Simulation summary

Q: What does r²SCAN give for Gd2SnS5 (space group Pbam) (for T = 600 K)?
A: The phonon thermal conductivity along the a axis is 1.2 W m⁻¹ K⁻¹, the lattice thermal conductivity along the b axis is 1.6 W m⁻¹ K⁻¹ and the κL along c is 2.3 W m⁻¹ K⁻¹.

Q: What does r²SCAN give for La3PdSn3 (space group C2/m)?
A: The total spin moment (SOC included) is 0.70 μB per formula unit.

Experiment gives MgGeO3 (ilmenite, R-3) a density of 4.97 g/cm³.
Q: What does r²SCAN give for clinopyroxene MgGeO3 (space group C2/c)?
A: The distance to the convex hull is 0.0 meV per atom, the E_coh per atom is 5.17 eV per atom and the density is 4.43 g/cm³.

Experiment gives EuTiO3 (Pm-3m) a C44 of 116.3 GPa (cubic perovskite, single crystal, 288 K, resonant ultrasound spectroscopy).
Q: What does vdW-DF-cx give for EuTiO3 (space group Pm-3m)?
A: The elastic stiffness coefficient c33 is 361 GPa, the elastic stiffness coefficient c44 is 96.6 GPa and the elastic stiffness coefficient c66 is 96.6 GPa.

Q: What does r²SCAN give for YIrGa4 (space group Cmcm)?
A: The average QTAIM charge of Y is 1.67 e, the average QTAIM charge of Ir is -1.60 e and the average QTAIM charge of Ga is -0.02 e.

Q: What does r2SCAN shifted to the HSE06 gap give for BaAg(SeO3)2 (space group C2/c)?
A: The index of refraction for b-polarized light (589 nm) is 1.82, the index of refraction at 589 nm along a principal axis tilted 23° from a is 2.10 and the principal index of refraction at λ = 589 nm with vibration direction 40° from c is 2.25.

Q: What does r2SCAN+rVV10 give for InZrBr5 (space group C2/c)?
A: The absolute value of the nuclear quadrupole coupling constant of zirconium is 63.5 MHz and the highest NQR transition frequency for Zr is 18.6 MHz.

Q: What does r²SCAN give for Ti2Be17 (space group R-3m)?
A: The Fermi-level DOS projected onto Ti 3d orbitals (per eV per Ti atom) is 0.76.

Q: What does r2SCAN+rVV10 give for a (1 0 -2)-oriented CuTe2I surface (space group P2_1/c) (outermost layer CuI, subsurface Te, from the bulk band edges)?
A: The surface EA is 4.72 eV.

Q: What does HSE give for a (1 1 0)-oriented Pb9O4Br10 surface (space group P4/n) (outermost layer half a layer of Br, subsurface Br and Pb, from the bulk band edges)?
A: The surface ionization potential (IP) is 6.95 eV.

Q: What does r2SCAN+rVV10 give for RbAgCaCl4 (space group P21/m)?
A: The energy spacing of the two uppermost valence bands is 0.01 eV.

Task: estimate the r2SCAN with HSE06 band edges result for interstitial H in Ge(TeO3)2 (space group P21/c).
Answer: (+/0) defect level above the top of the valence band 3.61 eV, (+/0) defect level below the bottom of the conduction band 1.77 eV, (0/−) defect level above the top of the valence band 3.92 eV and (0/−) defect level below the bottom of the conduction band 1.45 eV

Task: estimate the r²SCAN result for Mg14CdZnO16 (space group P4/mmm) (for T = 300 K).
Answer: grain-interior phonon thermal conductivity parallel to a at 100 nm grain size 6.9 W m⁻¹ K⁻¹, lattice thermal conductivity along the b axis within a single 100 nm grain 6.9 W m⁻¹ K⁻¹ and c-axis lattice thermal conductivity of a single 100 nm grain 8.7 W m⁻¹ K⁻¹

Q: What does PBEsol+DMFT at 600 K with a fixed double counting give for Chevrel-phase YMo6S8 (space group R-3) (double counting: fixed, kelvin: 600)?
A: The minimum of the magnetic-ion character at the VBM and at the CBM (DMFT, 0 if gapless or if the gap is set by a wide band) is 0.00 %.

Q: What does r2SCAN+rVV10 give for CsNaTiS3 (space group C2/c)?
A: The average QTAIM charge of Cs is 0.81 e, the average QTAIM charge of Na is 0.86 e, the average QTAIM charge of Ti is 1.85 e and the average QTAIM charge of S is -1.17 e.

Q: What does r²SCAN give for triple perovskite NaBa3Os2O9?
A: The real permittivity ε′ at 633 nm is 8.2 and the imaginary part of the dielectric constant at a wavelength of 633 nm is 1.5.

Task: estimate the r²SCAN result for Mg5Ga5Al2 (space group C2/m).
Answer: ratio of absorption cross-section to particle volume for a small sphere suspended in water at wavelengths of 400 to 700 nm 6.8 μm²/μm³ and ratio of absorption cross-section to particle volume for a small sphere suspended in water at wavelengths of 700 to 1350 nm 2.3 μm²/μm³

Task: estimate the PET-OMAD-S (machine-learned potential) result for Cu2CdCl4 (space group P-42m) (remark: without LO-TO splitting).
Answer: highest phonon wavenumber at q = 0 (without LO–TO splitting) 265 1/cm

Q: What does r²SCAN give for SrNiSn3 (space group Cmmm)?
A: The ratio of absorption cross-section to particle volume for a small sphere suspended in water at wavelengths of 400 to 700 nm is 16 μm²/μm³ and the ratio of absorption cross-section to particle volume for a small sphere suspended in water at wavelengths of 700 to 1350 nm is 6.9 μm²/μm³.

Q: What does r2SCAN+U give for Co4B6O13 (space group I-43m)?
A: The specific heat at constant volume at 298 K is 0.625 kJ/(kg K).

Q: What does r²SCAN give for the (001) surface of YMg10Ag2 (space group Fmmm) (ending in half a plane of Mg over 2 Mg and 2 Mg)?
A: The electron work function is 3.39 eV.

Q: What does r2SCAN+rVV10 give for Tl4YCl7 (space group C2/m)?
A: The average QTAIM charge of Tl is 0.74 e, the average QTAIM charge of Y is 2.17 e and the average QTAIM charge of Cl is -0.73 e.

Task: estimate the Boltzmann equation in PET-OMat, on a structure that the potential relaxed and DFT didn't result for KFe2SbO6 (space group R-3) (temperature: 300) (remark: without scattering by spins).
Answer: κ_lat along the b axis at 300 K from the phonon Boltzmann equation with a machine-learned potential 5.36 W m⁻¹ K⁻¹ and c-axis lattice thermal conductivity at 300 K from the Boltzmann transport equation with a machine-learned potential 0.90 W m⁻¹ K⁻¹

Q: What does r²SCAN give for Sc2Cu2Ga (space group Immm)?
A: The minimum Cu–Cu interatomic distance is 2.39 Å, the minimum copper–gallium bond distance d_min is 2.46 Å and the minimum scandium–copper bond distance d_min is 2.77 Å.

Q: What does r2SCAN+rVV10 give for CaAg2SiTe4 (space group I222)?
A: The atomic volume is 29.3 Å^3/atom.

Task: estimate the vdW-DF2 result for a (11-20)-oriented CsRhSe2 surface (space group P-3m1) (t_film = 11.6 Å).
Answer: surface energy σ 0.38 J m-2

Task: estimate the r2SCAN with HSE06 band edges result for a Na vacancy defect (Vac_Na) in NaBaPdH3 (space group P6_3/mmc) (reservoirs: phases into which the host would decompose).
Answer: defect formation energy ΔHD,q (q = +3, EF = EV) 1.22 eV, defect formation energy ΔHD,q (q = +2, EF = EV) 1.01 eV, defect formation energy ΔHD,q (q = +1, EF = EV) 0.73 eV, defect formation energy ΔHD,q (q = 0, EF = EV) 1.34 eV and defect formation energy ΔHD,q (q = -1, EF = EV) 2.03 eV

Q: What does PBEsol+DMFT give for Mn2Ga5 (space group P4/mbm) (+3.6% equibiaxial strain in (110), other strain components zero)?
A: The maximum PM-phase persistent d-shell moment is 2.389 μ_B and the maximum short-time (τ = 0) d-shell moment is 2.892 μ_B.

Q: What does r2SCAN+rVV10 give for Tl2ReOCl5 (space group I4mm)?
A: The oxygen electric field gradient (Vzz) is -7.06 ×10²¹ V/m², the quadrupole asymmetry parameter for oxygen is 0.00, the absolute value of the nuclear quadrupole coupling constant of oxygen is 4.37 MHz and the highest NQR transition frequency for O is 1.31 MHz.

Task: estimate the HSE result for Sr9Sn3N2 (space group P-3m1).
Answer: formation energy -0.67 eV per atom

Q: What does GGA-PBEsol give for Na2CoSnI6 (space group R3)?
A: The lowest zone-center optical phonon frequency (negative if imaginary) is 38.36 1/cm.

Q: What does r²SCAN give for ScPdGa (space group Pnma)?
A: The mean onsite force constant of the scandium atoms is 91 N/m, the mean onsite force constant of the palladium atoms is 107 N/m and the mean onsite force constant of the gallium atoms is 119 N/m.